Calculated properties

At the r2SCAN level, HfZr3Zn8 [P3m1] shows a magnetization M of 0.37 μB/atom.

At the r2SCAN+rVV10 level, C₂₈H₁₆Cu₂FeN₁₂ [P1̄, no. 2] shows a formation energy per atom of 0.13 eV atom⁻¹.

According to r2SCAN, Hf₂RuPd [Fm3̄m, no. 225] has an ε″ (interband, 3 eV) of 11 and an ε″ (interband, 5 eV) of 14.

According to r2SCAN, ScZrCu10 [Pmmm] has a CIE 1976 lightness of 81, a CIELAB red-green coordinate a* of 2, a b* coordinate in CIELAB colour space of 6 and a colour coordinate C* (CIELAB) of 6.

According to r2SCAN + SOC, holes in Cu2GaAlO4 [P-3m1] has a thermoelectric power at 600 K and a carrier density of 1e+18 cm⁻³ of 886 uV/K, a thermoelectric power at 600 K and a carrier density of 1e+19 cm⁻³ of 688 uV/K, a thermoelectric power at 600 K and a carrier density of 1e+20 cm⁻³ of 489 uV/K and a thermoelectric power at 600 K and a carrier density of 1e+21 cm⁻³ of 288 uV/K.

At the r2SCAN+U level, Ag₂NiVS₄ [P4̄2m, no. 111] (remark: without LO-TO splitting) shows a top zone-centre optical mode of 422 cm^-1.

At the r2SCAN level, Ta₄CoCu [P4/mcc, no. 124] shows a volume-normalised absorption cross-section of a small spherical particle in water over 400–700 nm of 13 μm²/μm³ and a volume-normalised absorption cross-section of a small spherical particle in water over 700–1350 nm of 4.3 μm²/μm³.

According to r2SCAN, MgZr₃Pd₁₂ [P4/mmm, no. 123] has a Zr 4d contribution to N(EF) in states per eV per Zr atom of 0.36 and a Pd 4d contribution to N(EF) in states per eV per Pd atom of 0.13.

According to r2SCAN, SrTa₂Ir₂ [I4/mmm, no. 139] has a C11 of 255 GPa, a C12 of 120 GPa, a C13 of 96.3 GPa, a C33 of 173 GPa, a C44 of 53.7 GPa and a C66 of 77.0 GPa.

According to r2SCAN, half-Heusler TiPtGe [F4̄3m, no. 216] (remark: signs depend on the cell's orientation) has an ionic contribution to the clamped EO tensor element r41 of -0.65 pm/V.

According to PBE0, La on Zr's site next to Sr on Hf's site in HfZrO4 [Pc] (an ordered alloy) (remark: the host may rearrange around La_Zr–Sr_Hf(+1)) has a (0/+) level relative to the valence band maximum of 1.00 eV.

At the r2SCAN level, ScCu₂Ge₂ [P4/nmm, no. 129] shows a Sc 3d contribution to N(EF) in states per eV per Sc atom of 0.55, a Cu 3d contribution to N(EF) in states per eV per Cu atom of 0.11, a Ge 4s contribution to N(EF) in states per eV per Ge atom of 0.050 and a Ge 4p contribution to N(EF) in states per eV per Ge atom of 0.27.

At the r2SCAN level, Zr₉Ni₂P₄ [P4/mbm, no. 127] shows a shear modulus of 82.7 GPa, a Young's modulus of 209 GPa, a ν of 0.26, a density ρ of 6.59 g/cc, a modulus of hydrostatic compression of 146 GPa and a Ranganathan–Ostoja-Starzewski anisotropy index of 0.25.

According to HSE12, Ti₂Sn [P6₃/mmc, no. 194] (+3% biaxial strain in the (0001) plane, other dimensions held) (remark: without LO-TO splitting) has a top zone-centre optical mode of 296 cm^-1.

According to r2SCAN, the Au₂ZrAl(211) surface [Fm3̄m, no. 225] has a work function of 4.07 eV.

At the r2SCAN+rVV10 level, Ba₃ScBi₃ [P2₁/c, no. 14] shows a CBM effective mass of 2.00 mₑ.

According to PBEsol, TiGe2 [P6222] has a volume per atom of 15.5 Å^3/atom. In the lab, TiGe2 (Fddd) shows a volume of 15.97 Å³/atom (diffraction).

At the r2SCAN level, CoNi₃Pt [P2₁/m, no. 11] shows a shear modulus of 62.0 GPa, a Young's modulus of 170 GPa, a ν of 0.37, a density ρ of 12.2 g/cc, a modulus of hydrostatic compression of 220 GPa and a Ranganathan–Ostoja-Starzewski anisotropy index of 0.78.

According to HSE06, LuAu₂ [P6/mmm, no. 191] (+3.6% uniaxial strain along [0001], other dimensions held) has a calculated energy band gap of 0.00 eV.

According to r2SCAN, La₅B₂O₂N₄ [C2/m, no. 12] has a formation energy per atom of -2.02 eV atom⁻¹.

At the r2SCAN level, TiV₅Ga₂ [P4̄m2, no. 115] shows a mean Ti Bader volume of 11.2 Å³, a mean V Bader volume of 13.3 Å³ and a mean Ga Bader volume of 18.9 Å³.

According to r2SCAN, MgTi₂MnIr₂Al₂ [P4̄m2, no. 115] has a Ti 3d contribution to N(EF) in states per eV per Ti atom of 0.41, a Mn 3d contribution to N(EF) in states per eV per Mn atom of 0.60, an Ir 5d contribution to N(EF) in states per eV per Ir atom of 0.10 and an Al 3p contribution to N(EF) in states per eV per Al atom of 0.085.

At the r2SCAN level, LaSnGe [Cmcm] shows a Ge-site Vzz of -13.0 ×10²¹ V/m², a η of the EFG at Ge of 0.67, a magnitude of CQ(Ge) of 61.5 MHz and a highest Ge NQR frequency of 9.88 MHz.

According to r2SCAN + SOC, free holes in Bi₂Ge₂S₅ [P3̄m1, no. 164] (remark: The undoped crystal's own electrons and holes change the coefficient by 10 μV/K or more up to 10¹⁹ per cm³ at 600 K and up to 10²⁰ at 900 K, and the second set's often at heavier doping and lower temperature too. Those values hang on the gap, and on giving electrons and holes the same relaxation time. r2SCAN usually makes a gap too narrow. HSE06 gives these bands a gap of 0.62 eV) has a thermoelectric power at room temperature and a carrier density of 1e+18 cm⁻³ of 547 uV/K, a thermoelectric power at room temperature and a carrier density of 1e+19 cm⁻³ of 351 uV/K, a thermoelectric power at room temperature and a carrier density of 1e+20 cm⁻³ of 177 uV/K and a thermoelectric power at room temperature and a carrier density of 1e+21 cm⁻³ of 62 uV/K.